Calculated properties

cubic intermetallic NaAu2 (Fd-3m, cubic); PET-OMAD-S (machine-learned potential); lowest ω_opt(Γ) (< 0 if imaginary): 51.67 1/cm; directionally averaged linear coefficient of thermal expansion (CTE) at 300 K: 13.25 10⁻⁶/K; Grüneisen parameter at 300 K: 1.612; constant-pressure heat capacity at 300 K: 74.34 J/(mol K); entropy at 298.15 K: 133.44 J/(mol K)
tetragonal PtS (platinum sulfide) (P4_2/mmc, tetragonal); PBEsol; entropy at 298.15 K: 56.18 J/(mol K); vs experimental value: standard entropy 55.1 J/(mol K) (298 K)
cubic intermetallic CaMg2In (Fm-3m, cubic); PET-OMat, harmonic, on a structure that the potential relaxed and DFT didn't; upper edge divided by lower edge of the lowest-frequency gap in the phonon spectrum computed with a machine-learning force field (1 without a gap): 1.16; zero-point energy from a machine-learned potential: 25.6 meV per atom; vibrational entropy at 298 K by a learned potential: 158.0 J/(mol K)
wurtzite MgTe; PBEsol; lowest ω_opt(Γ) (< 0 if imaginary): 36.29 1/cm; directionally averaged linear coefficient of thermal expansion (CTE) at 300 K: 3.164 10⁻⁶/K; α_⊥c(300 K): 4.363 10⁻⁶/K; α_c at 300 K: 0.764 10⁻⁶/K; Grüneisen parameter at 300 K: 0.295; constant-pressure heat capacity at 300 K: 47.02 J/(mol K)
monoclinic AgF (silver fluoride) (C2/c, monoclinic); PET-MAD, harmonic (on a structure that the potential relaxed and DFT didn't); upper edge divided by lower edge of the lowest-frequency gap in the phonon spectrum computed with a machine-learning force field (1 without a gap): 1; zero-point energy from a machine-learned potential: 26.7 meV per atom; vibrational entropy at 298 K by a learned potential: 79.4 J/(mol K); harmonic vibrational heat capacity at T = 298 K using a machine-learning force field (MLFF): 47.4 J/(mol K); vs experimental value: AgF (Fm-3m): heat capacity 51.92 J/(mol K) (298 K); AgF (rock salt (B1), Fm-3m): standard entropy 83.7 J/(mol K) (298.15 K)
3R-AlCuO2; PBEsol; entropy at 298.15 K: 64.92 J/(mol K); vs experimental value: standard entropy 67 J/(mol K) (298 K)
monoclinic Li2CoAlO4 (lithium cobalt aluminum oxide) (C2/m, monoclinic); r2SCAN+U, harmonic, at constant volume; harmonic isochoric heat capacity at 298 K from r2SCAN with a Hubbard U correction: 136.0 J/(mol K)
triclinic LiNa5B2P4 (P-1, triclinic); a learned potential, harmonic, at constant volume, on a structure that the potential relaxed and DFT didn't; harmonic vibrational heat capacity at T = 298 K using a machine-learning force field (MLFF): 258 J/(mol K)
rock-salt NaBr (Fm-3m, cubic), 6 GPa; PET-OMAD-S (machine-learned potential); directionally averaged linear coefficient of thermal expansion (CTE) at 300 K: 16.29 10⁻⁶/K; Grüneisen parameter at 300 K: 1.346; constant-pressure heat capacity at 300 K: 48.40 J/(mol K); entropy at 298.15 K: 73.30 J/(mol K); vs experimental value: NaBr (Fm-3m) at ambient pressure: standard entropy 86.82 J/(mol K) (single crystal, 298.15 K, low-temperature calorimetry); NaBr (NaCl structure, Fm-3m) at ambient pressure: linear thermal expansion coefficient 41.9 10⁻⁶/K (300 K, dilatometer), Grüneisen parameter 1.65 (from thermal data); NaBr (cubic, Fm-3m) at ambient pressure: heat capacity 51.2 J/(mol K) (298 K)
Li2MnO2 (P-3m1); harmonic phonons (r2SCAN, with PBE+U's Born charges); frequency of the most unstable phonon mode from r2SCAN (negative, or 0 if all modes are stable): 0 1/cm; highest frequency in the r²SCAN phonon dispersion: 677 1/cm; average phonon frequency (r2SCAN): 374 1/cm; r2SCAN first phonon gap ω_top/ω_bottom (no gap = 1): 1; r2SCAN zero-point vibrational energy: 69.5 meV per atom; r²SCAN-calculated S_vib at 298 K: 83.5 J/(mol K)
antifluorite Li2S (Fm-3m); PET-OMAD-S (machine-learned potential); directionally averaged linear coefficient of thermal expansion (CTE) at 300 K: 25.38 10⁻⁶/K; Grüneisen parameter at 300 K: 1.297; constant-pressure heat capacity at 300 K: 64.50 J/(mol K); entropy at 298.15 K: 59.94 J/(mol K); vs experimental value: standard entropy 15 cal/(mol K) (298 K)
C15 Al2Ca (Fd-3m, cubic); PBEsol; lowest ω_opt(Γ) (< 0 if imaginary): 184.1 1/cm; directionally averaged linear coefficient of thermal expansion (CTE) at 300 K: 15.78 10⁻⁶/K; Grüneisen parameter at 300 K: 1.524; constant-pressure heat capacity at 300 K: 71.73 J/(mol K); entropy at 298.15 K: 85.26 J/(mol K); vs experimental value: standard entropy 85.4 J/(mol K) (298 K)
rock-salt AgCl (Fm-3m, cubic); PBEsol; directionally averaged linear coefficient of thermal expansion (CTE) at 300 K: 27.33 10⁻⁶/K; Grüneisen parameter at 300 K: 2.334; constant-pressure heat capacity at 300 K: 51.50 J/(mol K); entropy at 298.15 K: 95.20 J/(mol K); vs experimental value: linear thermal expansion coefficient 29.5 10⁻⁶/K (284.7 K), Grüneisen parameter 2.08, heat capacity 50.8 J/(mol K) (298.15 K, evaluated compilation), standard entropy 96.2 J/(mol K) (chlorargyrite, 298.15 K)
trigonal GaBaSiH (P3m1, trigonal); PET-OMAD-S (machine-learned potential); entropy at 298.15 K: 111.28 J/(mol K)
antifluorite K2Se (Fm-3m); PBEsol; lowest ω_opt(Γ) (< 0 if imaginary): 120.8 1/cm; directionally averaged linear coefficient of thermal expansion (CTE) at 300 K: 27.70 10⁻⁶/K; Grüneisen parameter at 300 K: 1.323; constant-pressure heat capacity at 300 K: 75.63 J/(mol K); entropy at 298.15 K: 133.14 J/(mol K)
trigonal LiSr2Mg2N3 (lithium strontium magnesium nitride) (P3m1, trigonal); r2SCAN+rVV10, harmonic; r2SCAN first phonon gap ω_top/ω_bottom (no gap = 1): 1; r2SCAN zero-point vibrational energy: 57.7 meV per atom; r²SCAN-calculated S_vib at 298 K: 169.6 J/(mol K)